Simulation summary

At the DFT-r2SCAN level, Sc2Ti2Sn2O (I4/mmm, No. 139) shows an energy above hull of 83 meV/atom, a cohesive energy of 5.09 eV/atom, a states at Fermi level of 0.55 per eV per atom, an unenhanced Sommerfeld coefficient of 9.17 mJ/(mol K²), a density of 5.59 g/cm³ and a formation energy with spin-orbit coupling of -1.264 eV/atom.
According to r2SCAN+rVV10, tetragonal TlS (I4/mcm) has a vibrational entropy (50 K) of 24.0 J/(mol K), a vibrational entropy (100 K) of 45.2 J/(mol K), a vibrational entropy (200 K) of 73.8 J/(mol K), a vibrational entropy (298 K) of 92.4 J/(mol K), a vibrational entropy (600 K) of 126.4 J/(mol K) and a vibrational entropy (1000 K) of 151.6 J/(mol K).
As measured, LaRhGe3 (I4mm) has a Sommerfeld coefficient of 4.92 mJ/(mol K²) (by heat capacity, on a single crystal). According to DFT-r2SCAN, LaRhGe3 (I4mm, No. 107) has an energy above hull of 0.0 meV/atom, a cohesive energy of 5.00 eV/atom, a states at Fermi level of 0.31 per eV per atom, an unenhanced Sommerfeld coefficient of 3.65 mJ/(mol K²) and a density of 7.69 g/cm³.
According to r2SCAN+rVV10, Na2UPo3 (C2/m, No. 12) has an energy above hull of 0.0 meV/atom, a cohesive energy of 3.46 eV/atom, a states at Fermi level of 0.20 per eV per atom, an unenhanced Sommerfeld coefficient of 2.82 mJ/(mol K²), a density of 7.38 g/cm³ and a formation energy with spin-orbit coupling of -0.793 eV/atom.
According to DFT-r2SCAN, Al7C3N3 (P6_3mc, No. 186) has a vibrational entropy (50 K) of 3 J/(mol K), a vibrational entropy (100 K) of 18 J/(mol K), a vibrational entropy (200 K) of 81 J/(mol K), a vibrational entropy (298 K) of 151 J/(mol K), a vibrational entropy (600 K) of 328 J/(mol K) and a vibrational entropy (1000 K) of 480 J/(mol K).
At the PBEsol+DMFT level, VRhCoPt (Pmmm) shows an electronic heat capacity coefficient γ of 13.264 mJ/(mol K²).
According to DFT-r2SCAN, Pd3Se (Cmcm, No. 63) has an energy above hull of 71 meV/atom, a cohesive energy of 3.85 eV/atom, a states at Fermi level of 0.47 per eV per atom, an unenhanced Sommerfeld coefficient of 4.48 mJ/(mol K²) and a density of 10.34 g/cm³.
At the r2SCAN+rVV10 level, Ge21.2Bi12Si2.1O64.7 glass (remark: a learned potential made the glass) shows a vibrational entropy at 300 K of 2.63 k_B per atom and a zero-point energy of 71.3 meV/atom.
At the PBEsol+DMFT level, VRu2Si (Fm-3m, No. 225) (at 2.5 GPa) (remark: not the ground state) shows an electronic heat capacity coefficient γ of 14.756 mJ/(mol K²).
Measurements on ZrSiTe (P4/nmm) find a density of 6.309 g/cm³ (tetragonal, X-ray density from lattice parameters). According to r2SCAN+rVV10, ZrSiTe (P4/nmm, No. 129) has an energy above hull of 0.0 meV/atom, a cohesive energy of 5.35 eV/atom, a states at Fermi level of 0.21 per eV per atom, an unenhanced Sommerfeld coefficient of 1.47 mJ/(mol K²), a density of 6.12 g/cm³ and a formation energy with spin-orbit coupling of -0.913 eV/atom.
According to PBEsol+DMFT, L12 PtCo3 (-2.4% biaxial strain in the (110) plane, other dimensions held) has an electronic heat capacity coefficient γ of 47.52 mJ/(mol K²).
At the DFT-r2SCAN level, Sc5Hf5Si6 (Amm2, No. 38) shows an energy above hull of 52 meV/atom, a cohesive energy of 5.76 eV/atom, a states at Fermi level of 0.72 per eV per atom, an unenhanced Sommerfeld coefficient of 27.2 mJ/(mol K²), a density of 7.02 g/cm³ and a formation energy with spin-orbit coupling of -0.765 eV/atom.
At the DFT-r2SCAN level, La5Ag2 (C2/c) shows an energy above hull of 42 meV/atom, a cohesive energy of 3.74 eV/atom, a states at Fermi level of 0.95 per eV per atom, an unenhanced Sommerfeld coefficient of 15.68 mJ/(mol K²) and a density of 6.52 g/cm³.
According to DFT-r2SCAN, Sc3Ti2NbN6 (C2/m) has an energy above hull of 47 meV/atom, a cohesive energy of 6.67 eV/atom, a states at Fermi level of 0.34 per eV per atom, an unenhanced Sommerfeld coefficient of 9.7 mJ/(mol K²) and a density of 5.37 g/cm³.
According to DFT-r2SCAN, MgHfNi4 (F-43m, No. 216) has an energy above hull of 2 meV/atom, a cohesive energy of 4.83 eV/atom, a states at Fermi level of 0.67 per eV per atom, an unenhanced Sommerfeld coefficient of 9.48 mJ/(mol K²), a density of 9.34 g/cm³ and a formation energy with spin-orbit coupling of -0.382 eV/atom.
At the DFT-r2SCAN level, Sc6FeP2 (Pmc2_1, No. 26) shows an energy above hull of 57 meV/atom, a cohesive energy of 4.72 eV/atom, a states at Fermi level of 0.58 per eV per atom, an unenhanced Sommerfeld coefficient of 12.24 mJ/(mol K²) and a density of 3.75 g/cm³.
According to a learned potential, harmonic, on a structure that the potential relaxed and DFT didn't, CuGe2As3 (Cc, No. 9) has a ratio of the lowest phonon gap's upper edge to its lower (1 if there is no gap) by a learned potential of 1, a zero-point energy by a learned potential of 33.7 meV per atom and a vibrational entropy at 298 K by a learned potential of 196.2 J/(mol K).
At the PBEsol+DMFT level, La2NiLiSn4 (Amm2, No. 38) shows an electronic heat capacity coefficient γ of 7.952 mJ/(mol K²).
According to PBEsol+DMFT, A15 Mo3Ge (Pm-3n) has an electronic heat capacity coefficient γ of 5.392 mJ/(mol K²).
At the DFT-r2SCAN level, La3Y13 (Amm2, No. 38) shows an energy above hull of 27 meV/atom, a cohesive energy of 4.06 eV/atom, a states at Fermi level of 1.04 per eV per atom, an unenhanced Sommerfeld coefficient of 39.2 mJ/(mol K²) and a density of 4.72 g/cm³.
At the DFT-r2SCAN level, Hf2CoNi (P4/mmm, No. 123) shows an energy above hull of 76 meV/atom, a cohesive energy of 5.91 eV/atom, a states at Fermi level of 0.71 per eV per atom, an unenhanced Sommerfeld coefficient of 6.64 mJ/(mol K²), a density of 12.42 g/cm³ and a formation energy with spin-orbit coupling of -0.391 eV/atom.
According to DFT-r2SCAN, MoPt3 (I4/mmm, No. 139) has an energy above hull of 34 meV/atom, a cohesive energy of 5.95 eV/atom, a states at Fermi level of 0.66 per eV per atom, an unenhanced Sommerfeld coefficient of 6.24 mJ/(mol K²), a density of 18.63 g/cm³ and a formation energy with spin-orbit coupling of -0.268 eV/atom.
At the DFT-r2SCAN level, Sr3Ca (C2/m, No. 12) shows an energy above hull of 21 meV/atom, a cohesive energy of 1.85 eV/atom, a states at Fermi level of 1.10 per eV per atom, an unenhanced Sommerfeld coefficient of 10.36 mJ/(mol K²) and a density of 2.36 g/cm³.
At the r2SCAN+rVV10 level, Zr20.7Si9.8Y3.4O66.1 glass (remark: a learned potential made the glass) shows a vibrational entropy at 300 K of 2.13 k_B per atom and a zero-point energy of 78.0 meV/atom.
At the DFT-r2SCAN level, La2NiGa7 (I41md) shows an energy above hull of 0.0 meV/atom, a cohesive energy of 3.90 eV/atom, a states at Fermi level of 0.25 per eV per atom, an unenhanced Sommerfeld coefficient of 5.8 mJ/(mol K²) and a density of 7.04 g/cm³.
According to PBEsol+DMFT, CoAg2Cu2 (Fmmm) has an electronic heat capacity coefficient γ of 71.30 mJ/(mol K²).
At the DFT-r2SCAN level, Sc4HfRh5 (P4/mmm, No. 123) shows an energy above hull of 7 meV/atom, a cohesive energy of 6.01 eV/atom, a states at Fermi level of 0.50 per eV per atom, an unenhanced Sommerfeld coefficient of 11.7 mJ/(mol K²), a density of 8.65 g/cm³ and a formation energy with spin-orbit coupling of -1.041 eV/atom.
According to DFT-r2SCAN, LiInGeO4 (Pnma, No. 62) has an isochoric heat capacity (50 K) of 18.2 J/(mol K), an isochoric heat capacity (100 K) of 53.9 J/(mol K), an isochoric heat capacity (200 K) of 104.3 J/(mol K), an isochoric heat capacity (298 K) of 131.6 J/(mol K), an isochoric heat capacity (600 K) of 160.3 J/(mol K) and an isochoric heat capacity (1000 K) of 169.4 J/(mol K).
At the DFT-r2SCAN level, Y8RhZn2 (C2/m, No. 12) shows an energy above hull of 57 meV/atom, a cohesive energy of 4.04 eV/atom, a states at Fermi level of 0.60 per eV per atom, an unenhanced Sommerfeld coefficient of 15.6 mJ/(mol K²) and a density of 5.34 g/cm³.
At the r2SCAN+rVV10 level, PaZrSe4 (C2/m, No. 12) shows an energy above hull of 75 meV/atom, a cohesive energy of 5.47 eV/atom, a states at Fermi level of 0.49 per eV per atom, an unenhanced Sommerfeld coefficient of 6.96 mJ/(mol K²), a density of 6.24 g/cm³ and a formation energy with spin-orbit coupling of -1.535 eV/atom.
According to PBEsol+DMFT, V2Pt3S6Se4 (P3m1, No. 156) has an electronic heat capacity coefficient γ of 65.30 mJ/(mol K²).
At the r2SCAN+rVV10 level, RbPaTe2 (R-3m, No. 166) shows an energy above hull of 14 meV/atom, a cohesive energy of 4.32 eV/atom, a states at Fermi level of 0.39 per eV per atom, an unenhanced Sommerfeld coefficient of 3.72 mJ/(mol K²), a density of 6.40 g/cm³ and a formation energy with spin-orbit coupling of -1.128 eV/atom.